Calculated properties

With r2SCAN, we obtain for LiNiAl5 [P4/mmm] a volume of 15.3 Å³ per atom. With r2SCAN+rVV10, we obtain for Ca7Se6Cl2 [Fm-3m] a formation energy of -2.24 eV per atom. Calculations on LaCeCl6 [P-6] with SCAN yield a largest spin moment on one atom of 0.980 μB. With PBE, we obtain for rock-salt SrTe [Fm-3m] (at 0.5 GPa) a mean electron effective mass of 0.36 electron masses. With r2SCAN+rVV10, we obtain for Li4Y3S5 [R-3m] a density of 3.49 g/cm³, an energy above competing phases of 44 meV/atom, a cohesive energy of 4.77 eV/atom and a states at Fermi level of 0.27 per eV per atom. Calculations on ScGa2 [Imma] with PBE yield a volume of 18.2 Å³ per atom. When ScGa2 (Imma) is measured, the volume is 18.06 Å³/atom (diffraction). Calculations on RbNa(IO3)2 [P21/c] with HSE06 yield a theoretical least direct gap of 5.42 eV. With PBEsol, we obtain for SrCa2NBi [P4/mmm] a density of 5.292 g/cm³, a mean distance to the nearest neighbour of 2.670 Å, a mean distance from Ca to its 2 nearest neighbours of 2.442 Å and a mean distance from Sr to its 2 nearest neighbours of 2.570 Å. Calculations on NaMn2N2 [I4/mmm] with r2SCAN yield a formation energy of -0.35 eV per atom. With PBEsol, we obtain for AgHgS [Cmcm] a density of states within about 0.2 eV of the Fermi level of 0.382 states/eV per atom. Calculations on LiMgAlF6 [P312] with r2SCAN yield a volume of 9.6 Å³ per atom. With r2SCAN, we obtain for KCeS2 [R-3m] a largest atomic moment of 1.00 μB, a magnetisation of 0.10 T and a lead of parallel spins over the best other order of 0.0 meV per magnetic atom. Experimentally, it has an ordered moment of 0.32 μB (delafossite, rhombohedral, for Ce, 0.072 K, neutron powder diffraction).